tetragonal K2TiWN4 in I-4, tetragonal, neutral V_{K} (site 1 of 2), supercell of 40 atoms by r²SCAN+D3(BJ)-ATM (remark: doubtful: the moment doesn't fit the electron count, so bands are partly filled on this k-mesh) -> total magnetization of the cell 0.850 μB, largest atomic spin magnetic moment 0.055 μB
Ba2Sr7 in P-3m1 by r²SCAN -> K0 12 GPa
HgGa4P4Se in R3m by r²SCAN + SOC (remark: The undoped crystal's own electrons and holes change the coefficient by 10 μV/K or more up to 10¹⁸ per cm³ at 900 K, and the second set's often at heavier doping and lower temperature too. Those values hang on the gap, and on giving electrons and holes the same relaxation time. r2SCAN usually makes a gap too narrow. HSE06 gives these bands a gap of 1.53 eV) -> intrinsic electrical conductivity in the a direction divided by the relaxation time at 600 K 7.9e-05 ×10¹⁸ per Ω m s, intrinsic electrical conductivity in the a direction divided by the relaxation time at 900 K 0.0062 ×10¹⁸ per Ω m s, intrinsic c-axis conductivity per unit relaxation time (σc/τ) at T = 600 K 7.6e-05 ×10¹⁸ per Ω m s, intrinsic c-axis conductivity per unit relaxation time (σc/τ) at T = 900 K 0.0046 ×10¹⁸ per Ω m s
R-3c AlF3(10-11) on Pmn21 Te2SO7(010) by r²SCAN+rVV10 with HSE06 band edges -> valence band step from Te2SO7 to AlF3 -2.44 eV, conduction band step from Te2SO7 to AlF3 3.48 eV
tetragonal CrMoN2 in P4/mmm, tetragonal by optB88-vdW -> volume per atom 9.7 A^3/atom
Ba2BiUS6 in C2/m by r²SCAN+rVV10 shifted to the HSE06 gap -> refractive index extrapolated to infinite wavelength 2.65, clamped-ion dielectric permittivity ε(∞) 7.01, refractive index at 589 nm 2.94, double refraction at long wavelengths 0.045, birefringence value (Δn) at λ = 589 nm 0.034, direct absorption onset at α = 1 μm⁻¹ 2.55 eV
hexagonal PrPdZn in P-62m, hexagonal, isolated Mn impurity by r²SCAN (remark: it replaces Zn; with a chemical potential of -0.44 eV for the replaced atom) -> ΔH_sol (elemental solute reference) 0.16 eV
trigonal LiPbNpCl6 in P-31c, trigonal by r²SCAN+U -> E above hull 59 meV atom⁻¹, mass per unit volume 4.34 g/cm3
LuMg (111) covered by Ag (111) by r²SCAN+rVV10 -> work of separation (WoS) 2.38 J m-2, shortest distance across the interface 2.64 angstrom, work function difference (Ag minus LuMg) 1.51 eV
hexagonal HfIrIn in P-62m, hexagonal by r²SCAN -> density of electronic states at εF 0.31 per eV per atom
triclinic C18H20Cl6N2Si2 in P-1, triclinic by r²SCAN+rVV10 -> volume per atom 11.9 A^3/atom [experimental value: volume = 12.98 Å³/atom (273 K, diffraction)]
zinc-blende indium(III) arsenide, B_{As} by r²SCAN+rVV10 with HSE06 band edges (remark: further charges may be stable) -> charge-state transition level (-1/0) referenced to the VBM 0.10 eV, charge-state transition level (-1/0) under the CBM 0.32 eV, charge-state transition level (-2/-1) referenced to the VBM 0.30 eV, charge-state transition level (-2/-1) under the CBM 0.13 eV
MgZnHfO4 in Cm by WC (remark: doubtful: it includes the strain energy of another functional's geometry) -> enthalpy of formation -2.75 eV per atom
BaZn2GeSi in I4mm by r²SCAN -> stiffness coefficient c11 116 GPa, stiffness coefficient c12 34.1 GPa, stiffness coefficient c13 41.7 GPa, stiffness coefficient c33 107 GPa, stiffness coefficient c44 55.2 GPa, stiffness coefficient c66 47.1 GPa
monoclinic Ca8Pt2In in C2/m, monoclinic by r²SCAN -> number of 5d electrons per platinum atom in filled states 9.5, barycentre of the filled part of the Pt 5d band referenced to the Fermi energy -3.10 eV, number of 5s electrons per indium atom in filled states 1.7, barycentre of the filled part of the In 5s band referenced to the Fermi energy -5.11 eV, number of 5p electrons per indium atom in filled states 3.7, barycentre of the filled part of the In 5p band referenced to the Fermi energy -1.12 eV
Ba2BiTaO6 in C2/m, +3% biaxial strain in the (010) plane by HSE06 -> longest Ba–neighbour distance in the first coordination sphere 2.949 angstrom, strain along the (010) plane normal -2.406 %
orthorhombic SrCaZnP2 in Cmc21, orthorhombic, negative charge carriers (e⁻) by r²SCAN + SOC (remark: The undoped crystal's own electrons and holes change the coefficient by 10 μV/K or more up to 10¹⁸ per cm³ at 600 K and up to 10¹⁹ at 900 K, and the second set's often at heavier doping and lower temperature too. Those values hang on the gap, and on giving electrons and holes the same relaxation time. r2SCAN usually makes a gap too narrow. HSE06 gives these bands a gap of 0.99 eV) -> maximum power factor divided by relaxation time at 300 K 7.3 ×10¹⁰ W/(m K² s), maximum power factor divided by relaxation time at 600 K 14 ×10¹⁰ W/(m K² s), maximum power factor divided by relaxation time at 900 K 20 ×10¹⁰ W/(m K² s)
orthorhombic AuSn in Pnma, orthorhombic by LDA -> mean density of states in a window of roughly ±0.2 eV centred on EF 0.440 states/eV per atom
rhombohedral HgAsP in R3m, rhombohedral by HSE06 -> theoretical band gap Eg 0.77 eV
HfV2MoO6 in R3, (11-20) surface, ending in O over 2 O, from the bulk band edges by r²SCAN+U -> conduction band minimum below the vacuum level 3.72 eV
trigonal BiGaTeO6 in P312, trigonal by r²SCAN -> modulus of elasticity in shear 68.1 GPa, Young's modulus E 178 GPa, Poisson's ratio 0.30, mass per unit volume 7.21 g/cm3, bulk modulus −V(∂P/∂V) 147 GPa, universal elastic anisotropy index 0.77
trigonal lithium hexahydroxoplatinate(IV) in P-3, trigonal by r²SCAN+rVV10 and r²SCAN -> Fröhlich coupling constant α for electrons 3.06, binding energy of the electron polaron 226 meV, polaron mass for electrons 3.0 m_0, average energy of the polar longitudinal-optic modes 71 meV
monoclinic Ba2La2O5 in P21/c, monoclinic by PBEsol -> volume per atom 17.6 A^3/atom
Fd-3m SrPd2(111) on P-3m1 Ag2BaS2(0001) by r²SCAN+rVV10 with HSE06 band edges (remark: this method failed a lab check: a barrier's change between two metals on one substrate) -> n-SBH 0.26 eV, p-SBH 1.72 eV